DFT results

[r2SCAN meta-GGA] LiNbO3-type ZnGeO3 in R3c: E above hull = 81 meV per atom, cohesive energy Ec = 4.47 eV atom⁻¹, D_calc = 6.52 g/cm^3
[r2SCAN meta-GGA] Sc5Pt4Si6 in Immm: formation energy per atom = -1.16 eV atom⁻¹
[PET-OMat-S (machine-learned potential)] LaCu2HgSi in I4mm: frequency of the lowest Γ-point optical mode (negative values denote imaginary frequencies) = 39.50 cm⁻¹
[r2SCAN meta-GGA] t-ZrO2: high-frequency dielectric constant ε∞ = 5.07, lattice contribution to the static dielectric constant = 50.8, refraction index = 2.25, birefringence δ = 0.132, R (below Eg) = 0.148, electronic polarizability volume = 4.66 Å³ per formula unit [expt.: electronic permittivity = 4.9 (tetragonal, orientation average); ZrO2 (baddeleyite, P21/c): size of the birefringence = 0.07 (greatest minus least index); ZrO2 (tetragonal, P42/nmc): refractive index = 2.05 (film, visible region, approximate)]
[r2SCAN meta-GGA] RuNb3S6 in P6322: V/N = 17.3 Å^3/atom
[r²SCAN+U] inverse spinel CuFe2O4 in Imma, at a temperature of 300 K: frequency below which phonons contribute 50% of κL = 72 cm⁻¹, frequency below which phonons contribute 90% of κL = 188 cm⁻¹
[r²SCAN+rVV10] amorphous In23.8Zn20.3O55.9 (remark: a learned potential made the glass; this method failed its lab check; its conductivities tend to be low): thermal conductivity (Allen-Feldman, 600 K) = 0.896 W/(m·K)
[r²SCAN+U] LuFe2O4 in C2/m: net spin moment = 0.00 μB/atom [expt.: LuFe2O4 (R-3m): net moment = 0.414 μB/atom (a saturated moment, from the magnetisation)]
[r2SCAN meta-GGA] Li3TaO4 in P2/c: E above hull = 0.0 meV per atom, cohesive energy Ec = 5.71 eV atom⁻¹, D_calc = 5.92 g/cm^3, formation energy per atom including spin-orbit coupling = -2.707 eV atom⁻¹
[HSE06 hybrid DFT] Aurivillius-phase SrBi2Ta2O9 in Cmc21, Bi 4f7/2 core electrons: binding energy relative to the valence band maximum = 155.09 eV
[r2SCAN meta-GGA] Ba5SrPt3 in P2/m: formation energy per atom = -0.72 eV atom⁻¹
[r2SCAN meta-GGA] LaCrS3 in Pnma: minimum chromium–sulfur bond distance d_min = 2.38 angstrom, minimum lanthanum–sulfur bond distance d_min = 2.98 angstrom
[r2SCAN meta-GGA] Sc2Ni3Be in R-3m: V/N = 13.1 Å^3/atom
[HSE06 hybrid DFT] K2AgAs in Cmcm: V/N = 30.4 Å^3/atom [expt.: K2AgAs (C2221): volume = 29.86 Å³/atom (diffraction)]
[r2SCAN meta-GGA] TiPtAu in P4/nmm: mean Bader effective charge QB of Ti = 1.65 e, mean Bader effective charge QB of Pt = -0.97 e, mean Bader effective charge QB of Au = -0.68 e
[r²SCAN+U] FeTiSbO6 in P-31c: net spin moment = 0.00 μB/atom
[DFT (PBEsol)] MnCo2Ni9 in P4/mmm, at 4 GPa: θD^el = 532.7 K
[r²SCAN+D3(BJ)] Hf3TaS2Te3Se3 in Pm: mean nearest-neighbour (NN) distance of selenium for a coordination number of 3 = 2.639 angstrom, mean nearest-neighbour (NN) distance of tellurium for a coordination number of 3 = 2.853 angstrom
[r²SCAN+rVV10] La7Bi2SbN2 in I4/mmm, Sb-121 Mossbauer data: chemical isomer shift of antimony with respect to InSb = 1.70 mm/s, signed quadrupole coupling constant (QCC) of Sb = 0.38 mm/s, principal EFG component Vzz at the Sb site = -0.87 ×10²¹ V/m², ηQ(Sb) = 0.00
[r2SCAN meta-GGA] Ba2Cu6P3 in P-62m (remark: metallic, and in good metals electrons carry most of the heat): B/G = 2.08, longitudinal sound velocity vL = 3.79 km s⁻¹, sound velocity vT (shear mode) = 2.05 km s⁻¹, average sound velocity = 2.29 km s⁻¹, Debye temp. = 251 K, κ_min = 0.60 W/(m·K)
[r2SCAN meta-GGA] Ti3MoMn4 in P4/mmm: density of states at the Fermi energy = 0.49 per eV per atom
[HSE06 hybrid DFT] Li4Ho3YS8 in R-3m (remark: 4f levels left out): theoretical VBM–CBM gap = 2.88 eV
[r2SCAN meta-GGA] ScCuZnIn in F-43m: ε2 at 3 eV excluding the intraband (Drude) term = 16, ε2 at 5 eV excluding the intraband (Drude) term = 10
[r²SCAN+rVV10 shifted to the HSE06 gap] Cd(C4H3N2Cl)2(SCN)2 in P-1: RI (long-wavelength limit) = 1.81, high-frequency dielectric constant ε∞ = 3.28, n(589 nm) = 1.86, birefringence in the long-wavelength limit = 0.472, birefringence value (Δn) at λ = 589 nm = 0.522, Abbe coefficient = 22
[r²SCAN+U] Ba4MnRuO8 in Cmmm: principal EFG component Vzz at the Mn site = 0.81 ×10²¹ V/m², ηQ(Mn) = 0.01, magnitude of the Mn quadrupole coupling constant = 6.46 MHz, highest pure quadrupole resonance frequency of manganese = 1.94 MHz, principal EFG component Vzz at the Ru site = -1.11 ×10²¹ V/m², ηQ(Ru) = 0.08
[r2SCAN meta-GGA] Y3Si5ON9 in Pbcm, (0 1 0) surface plane, Y-terminated, with 2 N (out of SiON2) and 2 Y beneath, from the bulk band edges: E_vac − E_CBM = 0.76 eV
[r²SCAN+U shifted to the HSE06 gap] Co6OF11 in C2: RI (long-wavelength limit) = 1.68, high-frequency dielectric constant ε∞ = 2.82, n(589 nm) = 1.75, birefringence in the long-wavelength limit = 0.244, birefringence value (Δn) at λ = 589 nm = 0.360, Abbe coefficient = 8.4
[DFT-LDA] FeCo4Pd in P3m1: density of states within about 0.2 eV of the Fermi energy = 0.963 states/eV per atom, degree of spin polarisation around EF = -56.21 %, maximum atom-resolved spin moment = 2.602 μ_B
[r2SCAN meta-GGA] Zr6CCl14 in Cmce: principal EFG component Vzz at the C site = -0.50 ×10²¹ V/m², ηQ(C) = 0.12
[HSEsol] Ba3Mo2O9 in C2/c: theoretical min. direct gap = 3.97 eV, theoretical electronic band gap Eg with SOC included = 3.97 eV, D_calc = 6.41 g/cm^3, energy above the convex hull of competing phases = 9 meV per atom
[r²SCAN+SOC] TaWTi2C4 in R3m: formation energy per atom = -0.70 eV atom⁻¹
[r2SCAN meta-GGA] La2Rh4ZnGa3 in P-4m2, Li substituting for Zn, 1 in 4: density of states within about 0.4 eV of the Fermi energy = 0.449 states/eV per atom